First-principles data

Formula  Space group  System  Theory  Remark  Result  experiment
MgCoCr4O8  F-43m  -  r²SCAN+U  -  mean electron effective mass 2.70 electron masses  -
Fr2RaAm2O7 (francium radium americium oxide)  No. 139  -  r2SCAN  -  energy above hull 0.0 meV/atom; density 9.06 g/cm³; formation energy with spin-orbit coupling -2.581 eV/atom  -
In2Ag2GeO6  No. 12  -  HSE06  -  calculated least direct gap 2.06 eV; calculated band gap with spin-orbit coupling 1.93 eV  -
NiOTe  No. 129  -  r2SCAN  -  net magnetic moment 0.00 μB per atom  -
SnZr4Se6Te4  No. 156  -  LDA  -  calculated band gap 0.00 eV  -
BaZn2As2O8  No. 14  silicon-for-arsenic substitution, on the 4e position, fractional coordinates 0.06, 0.09, 0.74  r²SCAN with HSE06 band edges  further charges may be stable  zero phonon line (electron capture at charge 0) 3.12 eV; relaxation energy (electron capture at charge 0) 1.27 eV; mean phonon energy (electron capture at charge 0) 60 meV; lower bound on the Huang Rhys factor (electron capture at charge 0) 21.1; classical barrier to nonradiative capture (electron capture at charge 0) 0.67 eV; emission peak if radiative (electron capture at charge 0) 1.85 eV  -
Cs2LiAl3F12 (cesium lithium aluminum fluoride)  No. 166  mobile holes (h⁺)  r²SCAN+SOC  The holes are so heavy that they may hop rather than move in bands, which the calculation assumes  highest power factor over relaxation time (300 K) 10 ×10¹⁰ W/(m K² s); highest power factor over relaxation time (600 K) 10 ×10¹⁰ W/(m K² s); highest power factor over relaxation time (900 K) 9.9 ×10¹⁰ W/(m K² s)  -
YOF  No. 14  nitrogen-for-oxygen substitution  r²SCAN with HSE06 band edges  -  zero phonon line (electron capture at charge 0) 4.14 eV; relaxation energy (electron capture at charge 0) 1.29 eV; mean phonon energy (electron capture at charge 0) 52 meV; lower bound on the Huang Rhys factor (electron capture at charge 0) 24.6; classical barrier to nonradiative capture (electron capture at charge 0) 1.58 eV; emission peak if radiative (electron capture at charge 0) 2.85 eV  -
chalcopyrite AlAgS2  -  -  HSE06  -  calculated smallest direct gap 3.181 eV  band gap 3.13 eV (single crystal, room-temperature gap)
beta-BaP2O6  -  evaluated at temperature T = 600 K  r2SCAN  -  cubic forces at classical thermal displacements percent of harmonic 19; four phonon percent of heat carrying phonons scattering 23; tunnelling percent of conductivity 34  -
high-pressure clinoenstatite (MgSiO3)  No. 15  oxygen interstitial  r²SCAN with HSE06 band edges  -  transition level above valence band (0/-1) 2.88 eV; transition level below conduction band (0/-1) 3.76 eV; transition level above valence band (-1/-2) 3.00 eV; transition level below conduction band (-1/-2) 3.63 eV  -
MnRh5Al4  P4/mmm  (110) surface, ending in MnRh5Al4 over MnRh5Al4  r2SCAN  -  work function 4.78 eV  -